DFT results

formula  space group  system  theory  result  measured
trigonal MgI$_{2}$(0001) grown on rhombohedral Sb$_{2}$Te$_{2}$Se(0001)  -  -  r2SCAN+rVV10  interfacial work of separation 0.233 J/m²; shortest interfacial contact distance 4.20 Å; interface dipole Δ -0.125 eV  -
Tl$_{2}$Ba$_{2}$PbCu$_{2}$O$_{8}$  I4/mmm  -  DFT-r2SCAN  net magnetization 0.0 μB/atom  -
Pr3NiGa10  Pmmm  -  DFT-r2SCAN  CIE 1976 lightness 79; CIE a* 1; b* value 2; chroma in the CIE L*a*b* colour space 3  -
Sr$_{2}$Au$_{7}$Ga$_{12}$  P$\bar{3}$  -  DFT-r2SCAN  N(E$_{F}$) 0.33 per eV per atom  -
Hf$_{3}$Te$_{4}$  P6$_{3}$/m  -  r2SCAN+rVV10  reflectivity for light of wavelength 450 nm 30 %; reflectivity for light of wavelength 550 nm 35 %; reflectivity for light of wavelength 633 nm 29 %; reflectivity for light of wavelength 650 nm 29 %  -
CaSn2S4  Pnma  -  r2SCAN+rVV10  energy above the convex hull 79 meV/atom; cohesive energy of the solid 4.07 eV/atom; density 3.56 g/cm³; formation enthalpy with spin-orbit coupling -0.998 eV/atom  -
Pd8Cu2Ga  C2/m  -  DFT-r2SCAN  electric field gradient V$_{zz}$ at Cu -0.73 ×10²¹ V/m²; asymmetry parameter η of the Cu EFG tensor 0.44; magnitude of the Cu quadrupole coupling constant 3.86 MHz; maximum copper nuclear quadrupole resonance (NQR) frequency 1.99 MHz; electric field gradient V$_{zz}$ at Ga 1.57 ×10²¹ V/m²; asymmetry parameter η of the Ga EFG tensor 0.53  -
Rb$_{4}$ZrTe$_{4}$  P4$_{2}$/nmc  -  DFT-HSE06  calculated band gap 3.0 eV  -
Y2Fe2Ir3B4  Fmmm  -  DFT-r2SCAN  B$_{0}$ 197 GPa  -
Ce$_{2}$Te$_{4}$O$_{11}$Cl$_{2}$  P$\bar{1}$  -  DFT-r2SCAN  mean Bader effective charge Q$_{B}$ of Ce 2.52 e; mean Bader effective charge Q$_{B}$ of Te 2.40 e; mean Bader effective charge Q$_{B}$ of Cl -0.69 e; mean Bader effective charge Q$_{B}$ of O -1.20 e  -
CaPdF$_{4}$  P2$_{1}$/c  -  DFT-r2SCAN  electric field gradient V$_{zz}$ at Ca 3.93 ×10²¹ V/m²; asymmetry parameter η of the Ca EFG tensor 0.38; magnitude of the Ca quadrupole coupling constant 3.88 MHz; maximum calcium nuclear quadrupole resonance (NQR) frequency 0.819 MHz  -
CaSnN2  R-3m  -  r2SCAN+rVV10  calculated band gap 2.2 eV  band gap 2.3 eV (UV-vis diffuse reflectance)
CaCuP$_{2}$O$_{7}$  P$\bar{1}$  -  r2SCAN+U  mean Bader effective charge Q$_{B}$ of Ca 1.67 e; mean Bader effective charge Q$_{B}$ of Cu 1.36 e; mean Bader effective charge Q$_{B}$ of P 3.88 e; mean Bader effective charge Q$_{B}$ of O -1.54 e  -
TaV$_{3}$Se$_{8}$  P$\bar{6}$m2  -  r2SCAN+rVV10  calculated E$_{g}$ (with SOC) 0.00 eV  -
BaTaO$_{3}$(221) surface  Pm$\bar{3}$m  -  r2SCAN+rVV10  γ$_{surf}$ 1.6 J/m²  -
Te2Se  R3m  -1.2% biaxial strain in the (0001) plane  evGW@r2SCAN  calculated E$_{g}$ (direct) 1.019 eV  -